DFT results

Formula; Symmetry; Theory; Result; experiment
KIF4 (potassium tetrafluoroiodate); I4/mcm; HSE; calculated minimum direct band gap 4.51 eV; -
Cs3 N5 O4; Imm2; HSE; "calculated minimum direct band gap 4.43 eV; crystallographic density D_x 2.78 g/cc; energy above the lowest-energy combination of other phases 46 meV/atom"; -
double half-Heusler Ti2FeNiSb2; I-42d; GGA-PBE; calculated minimum direct band gap 0.97 eV; -
AlO(OH); Cmc21; HSE; calculated minimum direct band gap 7.35 eV; -
AgCO2 (silver oxalate); C2/m; r2SCAN+D4; calculated minimum direct band gap 2.24 eV; -
As1 Br1 Cl4; P-43m; HSE; calculated minimum direct band gap 1.92 eV; -
Ca3GeS4; R3m; HSE; calculated minimum direct band gap 1.54 eV; -
NiO(OH) (nickel oxyhydroxide); Cmc21; HSE; "calculated minimum direct band gap 2.59 eV; crystallographic density D_x 4.64 g/cc"; NiO(OH) (β): density 4.62 g/cm³ (powder, X-ray diffraction)
RbFe(CO3)2; R-3m; HSE; "calculated minimum direct band gap 2.93 eV; crystallographic density D_x 3.34 g/cc"; -
Bi1 Ca1 Cl1 O2; P21/m; HSE; calculated minimum direct band gap 4.58 eV; -
Na3 Se4 Ta1; I-43m; HSE; calculated minimum direct band gap 2.44 eV; -
SrLa2H4O2; I4/mmm; HSE; calculated minimum direct band gap 3.43 eV; -
Li1 Mo2 O8 Sc1; P-3m1; HSE; calculated minimum direct band gap 5.22 eV; -
H2 Na1 O4 V1; Pbcn; r²SCAN; calculated minimum direct band gap 3.68 eV; -
LiBF4 (lithium tetrafluoroborate); C2221; r²SCAN; calculated minimum direct band gap 9.31 eV; -
K1 Li1 O1; P4/nmm; r²SCAN; calculated minimum direct band gap 4.02 eV; -
LiReO4; I41/a; r²SCAN; calculated minimum direct band gap 4.17 eV; -
ordered Na0.5Li0.5AlSe2; Amm2; HSEsol; "calculated minimum direct band gap 2.64 eV; crystallographic density D_x 3.58 g/cc; energy above the lowest-energy combination of other phases 37 meV/atom"; -
KFeO2 (potassium ferrite); I-42d; r2SCAN+U; calculated minimum direct band gap 3.54 eV; -
K2Mg2Be3F12; P213; r²SCAN; calculated minimum direct band gap 8.10 eV; -
K1 Nb1 Te2; P63/mmc; r²SCAN; calculated minimum direct band gap 0.86 eV; -
Na3Cu3O2Te; R-3m; HSE; calculated minimum direct band gap 1.51 eV; -
C3H3PN2; Cm; r2SCAN+D4; calculated minimum direct band gap 4.39 eV; -
Sr(BrO3)2·H2O; C2/c; HSE; calculated minimum direct band gap 6.00 eV; -
Ca(ClO2)2; C2; r²SCAN; calculated minimum direct band gap 2.02 eV; -
Cs2 Li2 O4 Ti1; P-1; HSE; "calculated minimum direct band gap 5.63 eV; crystallographic density D_x 4.18 g/cc; energy above the lowest-energy combination of other phases -11 meV/atom"; -
Be2SiO4; I-4; r²SCAN; calculated minimum direct band gap 7.19 eV; Be2SiO4 (R-3): band gap 8.5 eV (single crystal, 300 K, estimate from VUV reflection and luminescence excitation spectra)
B1 F5 Hg3; I-4; HSE; calculated minimum direct band gap 3.05 eV; -
NaSbTeSe; P212121; r2SCAN+rVV10; calculated minimum direct band gap 0.65 eV; -
LuNiP; F-43m; HSE; calculated minimum direct band gap 1.58 eV; -
Cd1 O4 Rb6; P63mc; r2SCAN+rVV10; calculated minimum direct band gap 1.90 eV; -
ordered Na1.5Li1.5TeF; R-3m; HSE06+D3; "calculated minimum direct band gap 3.92 eV; crystallographic density D_x 3.91 g/cc; energy above the lowest-energy combination of other phases 75 meV/atom"; -